* monoclinic Ca2CoVO6 in P2_1/m: r2SCAN+U electron effective mass for density of states calculations 6.8 m_0, effective density of states at the conduction band edge at 300 K 4.4e+20 per cm³, separation between the lowest conduction band and the next one of the same spin 0.00 eV, effective mass of a hole (m*h) 1.4 m_0, hole density-of-states effective mass 5.1 m_0, effective valence band density of states (300 K) 2.9e+20 per cm³
* Mg14GaSb in Amm2: r²SCAN imaginary dielectric function ε2 (interband only) at 3 eV 4.4, imaginary dielectric function ε2 (interband only) at 5 eV 1.1
* tetragonal Sr2RhPdN in P4/mmm: r²SCAN reflectivity for light of wavelength 450 nm 49 %, reflectivity for light of wavelength 550 nm 55 %, reflectivity for light of wavelength 633 nm 53 %, reflectivity for light of wavelength 650 nm 53 %
* cubic perovskite SrFeO3 in Pm-3m, parallel spins: HSE06 calculated E_gap 0.00 eV [experiment: SrFeO3 (Pm-3m): band gap = 0.0 eV (film, ellipsometry)]
* hexagonal Sm3WO6(BO3) in P6_3, at T = 600 K: r²SCAN lattice contribution to the thermal conductivity along a within one grain of size 100 nm 1.5 W/m·K, b-axis lattice thermal conductivity of a single 100 nm grain 1.5 W/m·K, lattice thermal conductivity along the c axis within a single 100 nm grain 1.7 W/m·K
* tetragonal Cs2USBr5 in I4mm: r2SCAN+U valence-band hole effective mass within the ab plane 7.9 m_0, m*h,∥c 2.0 m_0
* AlN, antisite nitrogen on the aluminum sublattice (N_Al): DD-RSH-CAM (3−/4−) transition level above the valence band 6.10 eV, (3−/4−) transition level below the conduction band 0.37 eV
* monoclinic Li2TaO3 in C2/m: r2SCAN + SOC (remark: The undoped crystal's own electrons and holes change the coefficient by 10 μV/K or more up to 10¹⁸ per cm³ at 600 K and up to 10¹⁹ at 900 K, and the second set's often at heavier doping and lower temperature too. Those values hang on the gap, and on giving electrons and holes the same relaxation time. r2SCAN usually makes a gap too narrow. HSE06 gives these bands a gap of 1.46 eV) intrinsic Seebeck coefficient at 600 K 15 uV/K, intrinsic Seebeck coefficient at 900 K 18 uV/K
* orthorhombic Mg2RuZn in Imm2: PBEsol (remark: without LO-TO splitting) highest Γ-point phonon frequency 329 cm⁻¹
* tetragonal V4WCr5 in P4/mmm: r²SCAN N(EF) 0.79 per eV per atom
* Sr2CuAu4Ge3 in P-4m2: r²SCAN average Bader volume per Sr atom 18.7 Å3, average Bader volume per Cu atom 15.2 Å3, average Bader volume per Au atom 25.2 Å3, average Bader volume per Ge atom 18.9 Å3
* orthorhombic SrAl2Te4 in Cccm: r2SCAN+rVV10 Sr-site Vzz 2.04 ×10²¹ V/m², strontium electric field gradient (EFG) asymmetry parameter 0.55, magnitude of the Sr quadrupole coupling constant 15.0 MHz, frequency of the uppermost Sr NQR line 2.44 MHz, Al-site Vzz -0.39 ×10²¹ V/m², aluminum electric field gradient (EFG) asymmetry parameter 0.47
* trigonal Cd6S3Se2Te in P3m1: HISS calculated E_gap 1.10 eV
* hexagonal TlGaSSe in P6_3mc: HSE06+D3(BJ) electron effective mass 0.11 m_0
* tetragonal Sr2TeF2 in I4/mmm: r²SCAN phononic thermal conductivity κph parallel to the crystallographic a axis at 300 K from the BTE at the r2SCAN level 4.52 W/m·K, b-axis lattice thermal conductivity at 300 K from the Boltzmann transport equation with r2SCAN 4.52 W/m·K, c-axis lattice thermal conductivity at 300 K from the Boltzmann transport equation with r2SCAN 2.94 W/m·K, phonon mean free path at 50% cumulative lattice thermal conductivity at 300 K (BTE, r2SCAN) 14.2 nm, mean κ_lat at 300 K with no phonon–isotope scattering (r2SCAN phonon BTE) 4.04 W/m·K, four-phonon scattering rate of heat-carrying phonons normalized to their total rate at 300 K (Boltzmann equation, r2SCAN functional) 10.5 %
* trigonal Rb3HgMn2Br9 in P-3m1: r2SCAN+U+rVV10 average on-site plus induced spin moment μs per Mn 5 μ_B
* AlSiSe in R-3m: r2SCAN+rVV10 and r2SCAN average longitudinal optical (LO) phonon energy 41 meV
* Cs2ThI6 in Fm-3m: PBEsol electron effective mass 0.94 m_0
* rhombohedral NaBiSSe in R3m: PBEsol bulk modulus B0 40 GPa
* rhombohedral Mn2GaCr3O8 in R-3m: r2SCAN + SOC magnetization due to electron spin 0.08 T
* orthorhombic Fe3Te2Se in Cmm2: r2SCAN+rVV10 ΔE_hull 1 meV/atom, cohesive energy (E_coh) 3.94 eV/atom, ρ_calc 5.86 g/cc, formation energy per atom including spin-orbit coupling -0.188 eV/atom
* trigonal Ca3Mg2Au2P4 in P-3m1, +2.4% shear deformation between [0001] and [1-100]: r²SCAN energy difference ΔE with respect to the unstrained lattice 1.411 meV/atom, shear stress component 0.888 GPa
* clinoenstatite (MgSiO3): r2SCAN+rVV10 magnetic moment per atom 0.00 Bohr magnetons per atom
* orthorhombic BaNiGe3 in Cmcm: r²SCAN bulk modulus B0 71 GPa